Calculations on cubic BeAs (No. 216) with r2SCAN+rVV10 yield a mass density of 4.10 g/cm^3, a cohesive energy of 3.37 eV/atom and a N(EF) of 0.56 per eV per atom. With HSEsol, we obtain for BaMgTe2 (I-42d) an energy above the lowest-energy combination of other phases of 116 meV atom⁻¹. Experimentally, GeSe (orthorhombic (GeS-type, Pnma)) has a surface ionisation energy of 5.47 eV (photoemission). Calculations on a 2D sheet of rhombohedral GeSe (layer count 2) with rSCAN (remark: doubtful) yield a surface IP of 4.7 eV. Calculations on tetragonal BaSrIrH5 (No. 129) with r2SCAN yield a computed band gap of 0.6 eV. With r2SCAN, we obtain for tetragonal MoTcRh2 (No. 139) a net magnetization of 0.0 μ_B/atom. With PBEsol, we obtain for trigonal SrCa2Bi2 (No. 164) a V/N of 37 Å3/atom. Calculations on hexagonal Na5Mg (No. 189) with LDA yield a DOS within ~0.4 eV of EF of 0.452 states/eV per atom and a mixing energy relative to Na and Mg in the P63/mmc structure of 52.86 meV atom⁻¹. Calculations on a sheet of BiCl3 (+2.4% biaxial strain in its plane) with HSE06@PBE yield a computed band gap of 4.2 eV.